DFT results

Q: What does HSE06 give for N3 O2 Ta1 Ti2 [Cmcm]?
A: The computed least direct gap is 2.27 eV.

Q: What does HSE06 give for Cu1 Eu1 S2 Se1 Y1 [Cmcm]?
A: The computed least direct gap is 1.51 eV.

Q: What does HSE06 give for ordered Ba0.2Ca0.8Te [C2/m]?
A: The computed least direct gap is 2.78 eV, the computed band gap with spin-orbit coupling is 1.92 eV and the computed least direct gap with spin-orbit coupling is 2.52 eV.

Q: What does HSE06 give for Sr2CoO4 [Cmce]?
A: The computed least direct gap is 1.82 eV.

Task: estimate the HSE06 result for RhTa13O34 [P-1].
Answer: computed least direct gap 3.46 eV

Q: What does HSE06 give for C2 Fe1 Li6 Ni1 O14 P2 [Pm]?
A: The computed least direct gap is 3.46 eV.

Q: What does HSE06 give for Ba2CrHfO6 [I4/mmm]?
A: The computed least direct gap is 1.77 eV and the computed band gap with spin-orbit coupling is 1.76 eV.

Q: What does r2SCAN give for RbZn2SbH2 [Cmcm]?
A: The computed least direct gap is 1.91 eV and the computed band gap with spin-orbit coupling is 1.57 eV.

Q: What does HSE06 give for NiCl2·4H2O [P2_1/c]?
A: The computed least direct gap is 5.60 eV.

Q: What does r2SCAN0 give for Ba1 Cu1 F1 Se1 [P4/nmm]?
A: The computed least direct gap is 3.52 eV.
When it is measured, the band gap is 3.0 eV (P4/nmm, 298 K, bulk, undoped).

Q: What does r2SCAN+rVV10 give for MgIn2Se2S2 [R-3m]?
A: The computed least direct gap is 1.61 eV.

Q: What does HSE06 give for H4 Ni1 Sr2 [Pmmn]?
A: The computed least direct gap is 1.58 eV and the computed band gap with spin-orbit coupling is 1.47 eV.

Q: What does HSE06 give for Ca1 F6 Mg1 Na2 [P2_1/c]?
A: The computed least direct gap is 9.07 eV and the computed band gap with spin-orbit coupling is 9.06 eV.

Q: What does HSE06 give for Al2 Co1 Cr3 S8 [R3m]?
A: The computed least direct gap is 1.44 eV.

Task: estimate the HSE06 result for alluaudite-type NaMn3(HPO4)2(PO4).
Answer: computed least direct gap 4.97 eV

Task: estimate the HSE06 result for Cr2 K1 O8 Pr1 [P-3m1] (remark: 4f levels left out).
Answer: computed least direct gap 4.10 eV

Task: estimate the HSE06 result for Ag1 Ga1 S1 Se1 [Cc].
Answer: computed least direct gap 1.78 eV, density 5.13 g/cm³ and energy above competing phases 4 meV/atom
Experimentally, Ag1 Ga1 S1 Se1 (alloy, I-42d) has a band gap of 2.33 eV (nanostructure, UV-vis absorption edge extrapolation).

Task: estimate the HSE06 result for Ge3 K1 P3 [Pnma].
Answer: computed least direct gap 1.81 eV

Q: What does HSE06 give for Ga2 Ge3 O9 [Cm]?
A: The computed least direct gap is 3.74 eV, the computed band gap with spin-orbit coupling is 3.70 eV, the density is 5.63 g/cm³ and the energy above competing phases is 28 meV/atom.

Task: estimate the r2SCAN+rVV10 result for H1 I3 Li1 [P-1].
Answer: computed least direct gap 2.14 eV and computed band gap with spin-orbit coupling 1.67 eV

Q: What does HSE06 give for Dy1 O8 Rb3 V2 [P-3m1] (remark: 4f levels left out)?
A: The computed least direct gap is 5.10 eV.

Q: What does HSE06 give for Br2 Ca1 O1 [Cm]?
A: The computed least direct gap is 3.81 eV and the computed band gap with spin-orbit coupling is 3.40 eV.

Task: estimate the HSE06 result for CaIn2CrF6 [Pmmn].
Answer: computed least direct gap 3.18 eV

Task: estimate the HSE06 result for ordered InBr0.2Cl0.8 [I4/m].
Answer: computed least direct gap 1.76 eV and computed band gap with spin-orbit coupling 1.74 eV

Task: estimate the HSE06 result for monoclinic CrCl3.
Answer: computed least direct gap 3.92 eV
In experiments on it, the optical gap is 3.1 eV (monoclinic layered, optical transmission).

Task: estimate the r2SCAN+rVV10 result for Ba3 Lu1 S6 Y1 [R-3c].
Answer: computed least direct gap 2.64 eV

Task: estimate the HSE06 result for Cd1 Pb1 Te2 [R-3m].
Answer: computed least direct gap 1.44 eV and computed band gap with spin-orbit coupling 0.00 eV

Task: estimate the HSE06 result for Cd3 S1 Te2 [Cc].
Answer: computed least direct gap 1.49 eV

Task: estimate the HSE06 result for Ba3CoTa2O9 [P-3m1].
Answer: computed least direct gap 3.85 eV and computed band gap with spin-orbit coupling 3.69 eV

Q: What does HSE06 give for α-Bi2O2(SeO3)?
A: The computed least direct gap is 4.06 eV, the computed band gap with spin-orbit coupling is 3.70 eV and the computed least direct gap with spin-orbit coupling is 3.75 eV.

Q: What does HSE06 give for Sr2CaMoO6 [P21/c]?
A: The computed least direct gap is 3.83 eV and the computed band gap with spin-orbit coupling is 3.78 eV.
Experiment gives it a band gap of 2.7 eV (powder, diffuse reflectance).

Task: estimate the HSE06 result for H1 Ta1 Te2 [R3m].
Answer: computed least direct gap 2.32 eV, computed band gap with spin-orbit coupling 1.53 eV and computed least direct gap with spin-orbit coupling 2.06 eV